Computed values

a film of Pnnm RuSb2(101) on Pn-3m Ag2O(100) was studied in r2SCAN+rVV10, where its work of separation per unit area equals 1.71 J/m², its shortest interfacial contact distance equals 2.04 Å and its interface dipole (ID) equals -0.722 eV.
Within BEEF-vdW, WGe2 (tungsten digermanide) in P6_222, No. 180 is found to have a ΔE_f of 0.21 eV/atom.
CsSbS2 in P2_1/c, No. 14 was studied in r2SCANh, where its lattice parameter a equals 7.868 Å, its unit-cell parameter b equals 9.911 Å, its c-axis lattice parameter equals 7.068 Å and its β equals 100.69 °. In the lab, it shows a = 7.715, c = 7.059 Å (structure determination, on the paper's own axes).
Within DFT (r2SCAN), Na2Pd(SO4)2 in P-1 is found to have an E_hull of 0.0 meV per atom, a cohesive energy of the solid of 4.27 eV/atom and a theoretical density of 3.23 g/cm3.
Within r2SCAN+U+rVV10, (NH4)2V3O8 in P4bm, No. 100 is found to have an E_hull of 35 meV per atom and a theoretical density of 2.46 g/cm3.
BaSrZnIn in F-43m, No. 216 was studied in DFT (r2SCAN), where its free-carrier plasma frequency equals 4.22 eV, its root-mean-square Fermi velocity equals 5.00 ×10⁵ m/s and its ρ_0λ product equals 16.0 ×10⁻¹⁶ Ω m².
MgZnO2 in P-4m2, No. 115 (pressurized to 1.5 GPa) was studied in DFT (r2SCAN), where its V/N equals 11.7 A^3/atom.
Within DFT (r2SCAN), the (100) facet of SrGa4 in I4/mmm, No. 139 is found to have a surface energy σ of 0.75 J/m².